compound  space group  experimental value  theory  bulk modulus [GPa]
alpha-CaF$_2$  -  bulk modulus = 81 GPa (fluorite, isothermal, zero pressure)  r²SCAN+D4  91
GdRhSi  #62  -  r2SCAN  121
AgMn4S8  F-43m  -  r2SCAN  62
Au3TaTe4  P-43m  -  r²SCAN+rVV10  32
MgSnTe$_2$  #166  -  r²SCAN+rVV10  49
Ca$_{16}$Sn$_{15}$SiO$_{48}$  #2  -  PBEsol  159
Zr3ON  R-3  -  r2SCAN  194
LuIn2  Cmmm  -  r²SCAN+rVV10  68
HfReIr$_2$Co$_2$Al$_2$  #115  -  MACE-MPA-0 (machine-learned potential)  224
La6MnTe2  P-62m  -  r2SCAN  37
Ba$_5$Ga$_5$Pb  #187  -  r2SCAN  32
SmTiGe  #139  -  r2SCAN  86
Ca$_2$RhB  #160  -  r²SCAN+rVV10  52
Y$_3$ZrO  #221  -  r2SCAN  71
CeAg3F7  Cm  -  r2SCAN  45
MgTiO$_3$  #36  MgTiO3 (R-3): bulk modulus = 161 GPa (single crystal, high-pressure single-crystal X-ray diffraction)  rigid-ion Morse (force field)  180
Si$_4$BC$_4$P  #160  -  r2SCAN  211
Zn2Ti3O8  P4332  -  r2SCAN  140
microcline (KAlSi$_3$O$_8$)  -  bulk modulus = 55 GPa (microcline, ultrasonic)  r2SCAN  64
LaAu$_8$Bi$_3$  #160  -  r2SCAN  104
YZnGa  #186  -  HSE12  78
Sr5Bi2Te2S6  P-3m1  -  r²SCAN+rVV10  40
La$_2$Rh$_3$PtP$_4$  #115  -  r2SCAN  158
Mg$_3$GaBi$_2$  #12  -  r²SCAN+rVV10  45
Mg$_3$Ir$_3$Cu$_2$B  #189  -  r2SCAN  167
Cu$_2$SiS$_3$  #36  -  r²SCAN+rVV10  92
Tl2Au2P2Se6  C2/m  -  r²SCAN+rVV10  30
PrPtSn  #189  -  r2SCAN  107
NASICON-type AgHf$_2$(PO$_4$)$_3$  -  -  r2SCAN  125
VGaAsO  #129  -  r2SCAN  74
AgSbSe2  C2/c  -  r²SCAN+rVV10  26
Au8Sn  Immm  -  r2SCAN  137